First-principles data

Mn2Fe3Pt5 intermetallic in P4/mmm (at the lattice parameters of Mn2Fe3Ni5) was studied in AM05 (remark: doubtful), where its calculated energy band gap equals 0.0 eV. potassium calcium ruthenium oxide (K3Ca2RuO6) in C2/m was studied in r2SCAN, where its calculated energy band gap equals 1.7 eV. barium tellurite (BaTeO3) in P21 was studied in HSE06, where its calculated energy band gap equals 5.0 eV. Experimentally, BaTeO3 (P21/m) has an optical gap of 3.8 eV (from a Tauc plot for direct transitions, at an unstated temperature, by diffuse reflectance, on a powder). Within r²SCAN+U+rVV10, RbCrBr3 in P-1 is found to have a calculated energy band gap of 1.3 eV.